Calculated properties

When Au3Ca5 (I4/mcm, no. 140) is calculated with r²SCAN, the energy above hull is 0.0 meV/atom, the cohesive energy is 3.30 eV/atom, the states at Fermi level is 0.56 per eV per atom, the unenhanced Sommerfeld coefficient is 10.56 mJ/(mol K²), the density is 5.92 g/cm³ and the formation energy with spin-orbit coupling is -0.725 eV/atom.
When ScPt5 (C2/m) is calculated with r²SCAN, the energy above hull is 51 meV/atom, the cohesive energy is 6.11 eV/atom, the states at Fermi level is 0.83 per eV per atom, the unenhanced Sommerfeld coefficient is 11.76 mJ/(mol K²), the density is 18.01 g/cm³ and the formation energy with spin-orbit coupling is -0.681 eV/atom.
We ran r²SCAN on NbTh2B6C3 (P6/mmm, no. 191) and found that its energy above hull is 0.0 meV/atom, its cohesive energy is 7.14 eV/atom, its states at Fermi level is 0.23 per eV per atom, its unenhanced Sommerfeld coefficient is 6.4 mJ/(mol K²), its density is 8.25 g/cm³ and its formation energy with spin-orbit coupling is -0.610 eV/atom.
We ran PBEsol+DMFT on V2Se (P4/nmm, no. 129) and found that its electronic heat capacity coefficient γ is 7.542 mJ/(mol K²).
We ran r²SCAN+rVV10 on Tl3NpSn2S6 (C2/m) and found that its energy above hull is 44 meV/atom, its cohesive energy is 3.92 eV/atom, its states at Fermi level is 0.40 per eV per atom, its unenhanced Sommerfeld coefficient is 11.3 mJ/(mol K²), its density is 6.80 g/cm³ and its formation energy with spin-orbit coupling is -0.768 eV/atom.
We ran r²SCAN on Hf3Pd5 (P4/mmm) and found that its energy above hull is 0.0 meV/atom, its cohesive energy is 5.75 eV/atom, its states at Fermi level is 0.44 per eV per atom, its unenhanced Sommerfeld coefficient is 8.24 mJ/(mol K²), its density is 12.9 g/cm³ and its formation energy with spin-orbit coupling is -0.799 eV/atom.
When InOBr (Pmmn, no. 59) is calculated with r²SCAN+rVV10, the isochoric heat capacity (50 K) is 21.3 J/(mol K), the isochoric heat capacity (100 K) is 39.6 J/(mol K), the isochoric heat capacity (200 K) is 57.6 J/(mol K), the isochoric heat capacity (298 K) is 65.4 J/(mol K), the isochoric heat capacity (600 K) is 72.0 J/(mol K) and the isochoric heat capacity (1000 K) is 73.8 J/(mol K).
When CuNiCa3 (P2_1/m, no. 11) is calculated with r²SCAN, the energy above hull is 57 meV/atom, the cohesive energy is 3.00 eV/atom, the states at Fermi level is 0.59 per eV per atom, the unenhanced Sommerfeld coefficient is 6.95 mJ/(mol K²) and the density is 3.13 g/cm³.
When MoRbTeO6 (P312, no. 149) (-1% uniaxial strain along [0001]) is calculated with PBEsol+DMFT, the electronic heat capacity coefficient γ is 7.515 mJ/(mol K²).
When A15 SnV3 (Pm-3n, no. 223) is calculated with PBEsol+DMFT, the electronic heat capacity coefficient γ is 20.436 mJ/(mol K²).
When PtFeBa2O6 (Fm-3m, no. 225) is calculated with r²SCAN+U, the energy above hull is 18 meV/atom, the states at Fermi level is 0.33 per eV per atom, the unenhanced Sommerfeld coefficient is 7.8 mJ/(mol K²), the density is 7.91 g/cm³ and the formation energy with spin-orbit coupling is -2.015 eV/atom.
When InSbSe (Pm, no. 6) is calculated with r²SCAN+rVV10, the vibrational entropy (50 K) is 26.7 J/(mol K), the vibrational entropy (100 K) is 57.9 J/(mol K), the vibrational entropy (200 K) is 102.0 J/(mol K), the vibrational entropy (298 K) is 130.5 J/(mol K), the vibrational entropy (600 K) is 181.8 J/(mol K) and the vibrational entropy (1000 K) is 219.6 J/(mol K).
When VCoAs (Pnma) is calculated with r²SCAN, the isochoric heat capacity (50 K) is 9.3 J/(mol K), the isochoric heat capacity (100 K) is 34.8 J/(mol K), the isochoric heat capacity (200 K) is 60.0 J/(mol K), the isochoric heat capacity (298 K) is 67.5 J/(mol K), the isochoric heat capacity (600 K) is 72.9 J/(mol K) and the isochoric heat capacity (1000 K) is 74.1 J/(mol K).
We ran r²SCAN on Ta2Ba3N5F2 (I4/mmm, no. 139) and found that its energy above hull is 66 meV/atom, its cohesive energy is 5.91 eV/atom, its states at Fermi level is 0.18 per eV per atom, its unenhanced Sommerfeld coefficient is 5.0 mJ/(mol K²), its density is 7.54 g/cm³ and its formation energy with spin-orbit coupling is -1.927 eV/atom.
We ran PBEsol+DMFT on orthorhombic MoSrO3 and found that its electronic heat capacity coefficient γ is 6.005 mJ/(mol K²). As measured, it has a Sommerfeld coefficient of 7.9 mJ/(mol K²) (roughly, from the heat capacity, on single crystals).
We ran harmonic phonons in HSE06 (as a correction to r²SCAN's) on Sr6YRhB6O18 (R-3, no. 148) and found that its vibrational entropy at 298 K by HSE06 is 598 J/(mol K), its harmonic heat capacity at 298 K by HSE06 is 538 J/(mol K), its ratio of the lowest phonon gap's upper edge to its lower (1 if there is no gap) by HSE06 is 1.36, its highest phonon at Γ without the LO shift by HSE06 is 1338 cm⁻¹, its most imaginary phonon (negative, or 0 if there is none) by HSE06 is 0 cm⁻¹ and its lowest optical phonon at Γ (negative if imaginary) by HSE06 is 88 cm⁻¹.
We ran r²SCAN on Ag2SrBaAs2 (P-3m1, no. 164) and found that its lowest optical phonon at the zone centre (negative if imaginary) is 65.93 cm⁻¹, its mean linear thermal expansion coefficient at 300 K is 14.99 10⁻⁶/K, its thermal expansion coefficient across the c axis at 300 K is 14.31 10⁻⁶/K, its thermal expansion coefficient along the c axis at 300 K is 16.35 10⁻⁶/K, its mean Grüneisen parameter at 300 K is 1.486 and its heat capacity at constant pressure at 300 K is 148.80 J/(mol K).
When Al4ZnO7 (C2/c, no. 15) is calculated with r²SCAN, the vibrational entropy (50 K) is 7 J/(mol K), the vibrational entropy (100 K) is 36 J/(mol K), the vibrational entropy (200 K) is 107 J/(mol K), the vibrational entropy (298 K) is 175 J/(mol K), the vibrational entropy (600 K) is 340 J/(mol K) and the vibrational entropy (1000 K) is 481 J/(mol K).
When InNi3 (Pm-3m, no. 221) is calculated with PBEsol+DMFT, the electronic heat capacity coefficient γ is 26.556 mJ/(mol K²). Experiment gives InNi3 (P63/mmc) a Sommerfeld coefficient of 51.6 mJ/(mol K²) (with the phonons' share taken from Ni₃Sn, at a low temperature, from the heat capacity, on a sintered polycrystal).
When MoBa2S4 (I4/mmm, no. 139) is calculated with PBEsol+DMFT, the electronic heat capacity coefficient γ is 11.235 mJ/(mol K²).
When InSeO4H (P-1, no. 2) is calculated with r²SCAN, the isochoric heat capacity (50 K) is 26.6 J/(mol K), the isochoric heat capacity (100 K) is 58.8 J/(mol K), the isochoric heat capacity (200 K) is 99.4 J/(mol K), the isochoric heat capacity (298 K) is 123.2 J/(mol K), the isochoric heat capacity (600 K) is 151.2 J/(mol K) and the isochoric heat capacity (1000 K) is 161.7 J/(mol K).
We ran r²SCAN+rVV10 on TaSr3P3O (Pnma, no. 62) and found that its isochoric heat capacity (50 K) is 55.2 J/(mol K), its isochoric heat capacity (100 K) is 112.8 J/(mol K), its isochoric heat capacity (200 K) is 160.8 J/(mol K), its isochoric heat capacity (298 K) is 178.4 J/(mol K), its isochoric heat capacity (600 K) is 193.6 J/(mol K) and its isochoric heat capacity (1000 K) is 197.6 J/(mol K).
We ran r²SCAN on Zn2CuLa2 (C2/m, no. 12) and found that its energy above hull is 18 meV/atom, its cohesive energy is 3.23 eV/atom, its states at Fermi level is 0.72 per eV per atom, its unenhanced Sommerfeld coefficient is 8.50 mJ/(mol K²) and its density is 6.77 g/cm³.
We ran PBEsol+DMFT on Co3Al3Ta2 (C222, no. 21) and found that its electronic heat capacity coefficient γ is 31.200 mJ/(mol K²).